Computed values

## LaNiO3 [No. 62]
r2SCAN+U results
atomic volume: 11.4 Å³ per atom
expt.: LaNiO3 (R-3c): volume = 11.25 Å³/atom (diffraction)

## SnGeN2 [P63/mmc]
DFT (LDA) results
atomic volume: 13.1 Å³ per atom

## Mg2MnHfO6 [No. 146]
r2SCAN+U results
atomic volume: 10.4 Å³ per atom

## SO2 [No. 19]
vdW-DF-C09 results
atomic volume: 15.1 Å³ per atom
expt.: SO2 (Aea2): volume = 18.45 Å³/atom (143 K, diffraction)

## Ni2CuGa [No. 139]
DFT (r2SCAN) results
atomic volume: 11.3 Å³ per atom

## GdSiO [No. 12], +1% [11-20] uniaxial strain
MACE-MPA-0 (machine-learned potential) results
atomic volume: 17.8 Å³ per atom

## RbMgBiBr6 [P312]
DFT (PBEsol) results
atomic volume: 37.0 Å³ per atom

## Cs2KNa2ReO6 [C2/m]
DFT (r2SCAN) results
atomic volume: 18.6 Å³ per atom

## Ti2In5 [No. 127]
PET-OMat-S (machine-learned potential) results
atomic volume: 22.1 Å³ per atom

## Ge2Se5 [No. 140]
r2SCAN+rVV10 results
atomic volume: 25.1 Å³ per atom

## TiRuCoGa [No. 216], at 8 gigapascals
SevenNet-0 (machine-learned potential) results
atomic volume: 13.0 Å³ per atom

## La2ScIr4Sb3 [P-4m2]
DFT (r2SCAN) results
atomic volume: 21.5 Å³ per atom